Computed values

Calculations on K₂Fe₃O₆ (P1̄) with r2SCAN+U yield a site magnetic moment (max.) of 3.95 Bohr magnetons, a saturation magnetization of 0.32 T and a magnetic energy difference ΔE = E_other − E_FM (lowest-energy other order) of -5.9 meV per magnetic atom.
With r2SCAN, we obtain for Be2SiON2 (I-4m2) a density of 3.18 g/cc, an energy relative to competing phases of 31 meV per atom and an E_coh of 6.01 eV per atom.
Calculations on AlZrC₂ (R3̄m) with PBEsol yield a softest optical mode frequency at q = 0 (negative if unstable) of 192.0 1/cm, a phonon resistivity ρ_ph perpendicular to c at T = 300 K of 18.06 uOhm cm, a phonon contribution to the c-axis resistivity at 300 K of 22.19 uOhm cm, an electron-phonon coupling constant λ of 0.621 and an electron mean free path at 300 K of 4.657 nm.
With PBEsol, we obtain for the (11-20) surface of L11 PtCo (R-3m) (5.4 Å film) a work function φ of 4.99 eV.
With PBEsol+DMFT at 600 K with a fixed double counting, paramagnetic, we obtain for Mn₂VAl (Fm3̄m) (double counting: fixed, kelvin: 600) a band gap of the paramagnetic state from DMFT of 0.0 eV, a DMFT mass enhancement of 2.9, an electronic specific heat coefficient γ per formula unit from dynamical mean-field theory of 37.5 mJ/(mol K²), a maximum persistent local magnetic moment along one axis in the paramagnetic state (DMFT) of 1.5 Bohr magnetons and a maximum DMFT instantaneous local moment √⟨m_z²⟩ of 2.48 Bohr magnetons.
Calculations on a neutral Kr interstitial defect (Krᵢ) in Ge₅Si₃ (P3m1) (periodic cell with 32 atoms) with HSE06@PBE (remark: doubtful) yield a calculated largest spacing between adjacent energy levels near the Fermi level of 0.345 eV and a calculated HOMO-LUMO energy gap ΔE_HL of 0.345 eV.
With r2SCAN, we obtain for tetragonal PbTiO3 (P4mm) (-1% biaxial strain in the (001) plane) a V/N of 13.1 A^3/atom. As measured, unstrained PbTiO3 (P4mm) has a volume of 12.66 Å³/atom (90 K, diffraction).
With r2SCAN, we obtain for Y₂SiBr (R3̄m) a magnetic moment of 0.00 μB/atom.
Calculations on La₂AsTe (R3̄m) with r2SCAN yield a V/N of 31.9 A^3/atom.
Calculations on B2 WMo (Pm-3m) with AM05 yield a density of states N(E) averaged over approximately E_F ± 0.2 eV of 0.537 states/eV per atom.
With r2SCAN, we obtain for Mg₂Ru₄SnSb (R3̄m) a density of 9.34 g/cc, an E_coh of 4.48 eV per atom and a total DOS at the Fermi energy of 0.828 per eV per atom.
Calculations on rock-salt rubidium hydride with HSE06 yield a calculated minimum direct energy gap of 3.90 eV. In the lab, RbH (Fm-3m) shows an optical gap of 4.91 eV (at an unstated temperature, by optical transmission).
With PBE, we obtain for Sr₂Nb₅O₉ (P4/mmm) a magnetic moment of 0.00 μB/atom.
With r2SCAN, we obtain for GaSb:Be ([Be] = 10^20.1 cm⁻³, growth temperature 700 °C, anion share 0.83) (remark: in holes, at the solubility limit) a log10 doping limit (cm⁻³) of 20.60.
Calculations on a sheet of In₃AlGa₂Se₆ (+4.8% in-plane biaxial strain) with PBEsol yield an average electron effective mass of 0.17 m_0.
With PBE+D3(BJ), we obtain for a sheet of Pt₃SeS₅ (R3) (layer count 2) an energy of cleavage of 0.63 J/m^2.